r²SCAN+rVV10 and r²SCAN run on monoclinic gallium(III) telluride [#9] finished: Froehlich coupling parameter of the electron polaron = 0.350, polaron binding energy E_pol (electron) = 6.7 meV, polaron-renormalized electron effective mass = 0.26 m₀, Fröhlich electron-phonon coupling parameter for holes = 0.407, binding energy E_pol of a hole polaron = 8.1 meV
r2SCAN run on cubic TcZrBa2O6 [#225] finished: θCW = -401 K
r²SCAN+U run on orthorhombic InNiO3 [#62] finished: magnitude of CQ(In) = 155 MHz, frequency of the uppermost In NQR line = 23.8 MHz
r2SCAN run on K2IrCl5·H2O [Pnma] finished: hole effective mass along b = 4.2 m₀, a-axis hole effective mass = 6.8 m₀, hole effective mass along [001] = 9.1 m₀
HSE06 run on rhombohedral Zr7Sr2O16 [#148], (01-12) facet, a half layer of ZrO2 termination above O, from the bulk band edges finished: VBM depth below vacuum = 7.18 eV
r²SCAN with spin–orbit coupling run on AcOBr [P4/nmm], electrons finished: S at carrier concentration 1e+18 cm⁻³ and T = 900 K = -553 uV/K, S at carrier concentration 1e+19 cm⁻³ and T = 900 K = -356 uV/K, S at carrier concentration 1e+20 cm⁻³ and T = 900 K = -171 uV/K
r2SCAN run on orthorhombic Au4CdK2S4 [#72] finished: static εr = 9.3
HSE06 with spin–orbit coupling run on β-zirconium nitride iodide finished: thermoelectric power of the undoped crystal parallel to the a axis at 600 K = 110 uV/K, thermoelectric power of the undoped crystal parallel to the a axis at 900 K = 46 uV/K, c-axis Seebeck coefficient αc (undoped, T = 600 K) = 788 uV/K, c-axis Seebeck coefficient αc (undoped, T = 900 K) = 529 uV/K
r²SCAN+rVV10 run on Rb2BeAsH [P21/m] finished: distance to the convex hull = 61 meV/atom, crystal binding energy relative to isolated atoms = 2.62 eV/atom, calculated density = 3.35 g/cc
PBEsol run on CaYRh2 [P4/mmm] finished: calculated electronic band gap = 0.00 eV
r²SCAN+rVV10 run on BaMg2Bi2 [P-3m1] finished: stiffness matrix element C11 = 70.4 GPa, stiffness matrix element C12 = 20.6 GPa, stiffness matrix element C13 = 20.7 GPa, stiffness matrix element C33 = 66.5 GPa, stiffness matrix element C44 = 27.7 GPa, stiffness matrix element C14 = 7.6 GPa
r2SCAN run on rhombohedral Zn5Se4S [#160], S/Se site exchange, charge: 0 finished: defect formation energy E_form of a closely spaced antisite pair = -0.07 eV
r2SCAN run on monoclinic Ce4N2Se3 [#15], at 300 K finished: median phonon MFP for thermal transport = 27 nm, median speed of heat-carrying phonons = 2.1 km s⁻¹, median τph (heat carriers) = 11 ps
r2SCAN run on Pd2AuIn [P4/mmm] finished: compression modulus = 154 GPa
r2SCAN run on Zr2Co3NiSi4 [C222] finished: cell volume per atom = 13.4 A^3/atom
r2SCAN run on AgAlO2 [Pna21] finished: mean on-site interatomic force constant (IFC) for Ag = 51 N/m, mean on-site interatomic force constant (IFC) for Al = 434 N/m, mean on-site interatomic force constant (IFC) for O = 262 N/m
r2SCAN run on C49-TiSi2 deposited on Si(001), with interfacial As finished: interface energy per unit area = 1.34 J/m²
r²SCAN+U+rVV10 run on trigonal VPbTlCl6 [#149] finished: cell volume per atom = 30.0 A^3/atom
r2SCAN run on trigonal WInLaO6 [#163] finished: static εr = 39.2
HSE06 run on monoclinic Au4Ba3P2 [#12] finished: calculated band gap with SOC = 0.00 eV
r2SCAN run on orthorhombic ScBiO4 [#65] finished: stiffness matrix element C44 = 71.0 GPa, stiffness matrix element C55 = 94.6 GPa, stiffness matrix element C66 = 30.1 GPa
r²SCAN+rVV10 run on 6H-lead(II) iodide finished: enthalpy of formation = -0.73 eV/atom; vs measured: PbI2 (CdI2 type, P-3m1): formation enthalpy -41.85 kcal/mol (298 K)
r²SCAN with spin–orbit coupling run on monoclinic GaRbH2AsO4F3 [#15] finished: SOC-induced valence-band spin splitting = 0.00 meV, valence-band spin-splitting coefficient α = 0.00 eV Å, CB spin splitting = 0.00 meV, spin-splitting parameter α of the conduction band = 0.00 eV Å
r2SCAN run on tetragonal Au3Pd4Fe [#123] finished: volume-normalized absorption cross section of a small nanosphere in water (400–700 nm) = 18 μm²/μm³, volume-normalized absorption cross section of a small nanosphere in water (700–1350 nm) = 4.2 μm²/μm³
r2SCAN run on tetragonal ZnAu2Sr5 [#140] finished: cell volume per atom = 34.5 A^3/atom
r²SCAN+rVV10 run on Sr2Au2Sb [Immm] finished: cell volume per atom = 27.0 A^3/atom
r2SCAN run on Sc3RhPt2Ga3 [P-62m] finished: Fermi-level density of states g(EF) in the presence of SOC = 0.64 per eV per atom
r2SCAN run on monoclinic Ho2Te4O11 [#15] finished: u_rms(O) along a at 298 K = 0.091 Å, root-mean-square displacement of oxygen atoms along b at 298 K = 0.096 Å, root mean square atomic displacement (O, ∥ c, 298 K) = 0.103 Å
r2SCAN run on HfZr2N [Cmc21] finished: calculated band gap with SOC = 0.00 eV
r2SCAN run on half-Heusler PdScSb finished: calculated electronic band gap = 0.33 eV; vs measured: band gap 0.23 eV
r²SCAN shifted to the HSE06 gap run on Ba2CaWO6 [R-3] finished: direct-transition absorption onset at α = 1 × 10⁴ cm⁻¹ = 4.73 eV, calculated absorption threshold measured from the band-gap energy = 0.37 eV, direct-transition absorption onset at α = 10 × 10⁴ cm⁻¹ = 4.88 eV, direct-transition absorption coefficient α(589 nm) = 0.00 per μm, ideal solar cell efficiency for a 0.5 μm thick absorber with direct absorption only = 0.0 %
r2SCAN run on rhombohedral copper stannate [#148] finished: net magnetization = 0.20 μB per atom